Crystal  Space group  Case  Theory  Bulk modulus [GPa]  measured
AlBN$_2$  P$\bar{4}$m2, No. 115  -  DFT (PBEsol)  270  -
Sr$_3$CaSi$_8$  R32, No. 155  -  r2SCAN meta-GGA  65  -
beta-Li$_3$Sb  -  uniaxial strain ∥ [110]: +1.6%  DFT (PBEsol)  32  -
Mg2Pb  Fm-3m  -  DFT (PBEsol)  39  bulk modulus 38.6 GPa
Sc$_3$Ta$_5$V$_{16}$  P$\bar{4}$3m, No. 215  -  r2SCAN meta-GGA  147  -
NbW  Fd-3m  -  r2SCAN meta-GGA  246  -
NbC  P6$_3$/mmc, No. 194  at the lattice parameters of NbN  PET-MAD-S 1.6 (machine-learned potential)  319  NbC (Fm-3m): bulk modulus 281 GPa (powder, synchrotron X-ray diffraction in a diamond anvil cell to 38 GPa)
GaZrTe  I4/mmm, No. 139  -  r2SCAN meta-GGA  90  -
NaInS$_2$  C2/m, No. 12  -  PET-OMAD-S (machine-learned potential)  48  -
V$_3$CrSi$_8$  C222, No. 21  non-spin-polarized  r2SCAN meta-GGA  191  -
orthorhombic BeSiN$_2$  Pna2$_1$, No. 33  -  DFT (PBE)  220  -
Hf$_3$TiN$_4$  Pm$\bar{3}$m, No. 221  -  DFT (PBEsol)  292  -
Rh$_2$CdPb$_2$  P4/mbm, No. 127  -  r2SCAN meta-GGA  111  -
pyrite-type CuS$_2$  -  -  PET-OMAD-S (machine-learned potential)  92  bulk modulus 98.8 GPa (powder, X-ray diffraction to 7 GPa)
LiAgTe  F$\bar{4}$3m, No. 216  -  r2SCAN+rVV10  43  -
β-LiAl  Fd$\bar{3}$m, No. 227  -  DFT (PBEsol)  50  -
zinc-blende AlP  F-43m  -  DFT (PBEsol)  87  bulk modulus 95 GPa
hcp Sc  P63/mmc  -  DFT (PBEsol)  58  bulk modulus 56.7 GPa (298 K)
Ti$_3$AlB  Pm$\bar{3}$m, No. 221  -  PET-OMAD-S (machine-learned potential)  130  -
Tl3InAs2  P-1  no spin  r2SCAN+rVV10  33  -
Hg2UO4  C2/m  -  r2SCAN+rVV10  101  -
Ti2Be3Ga  R-3m  no spin  r2SCAN meta-GGA  135  -
AgCuSi  P63/mmc  -  PET-MAD-S 1.6 (machine-learned potential)  108  -
Li$_2$SrEuBi$_2$  P$\bar{3}$m1, No. 164  -  r2SCAN meta-GGA  33  -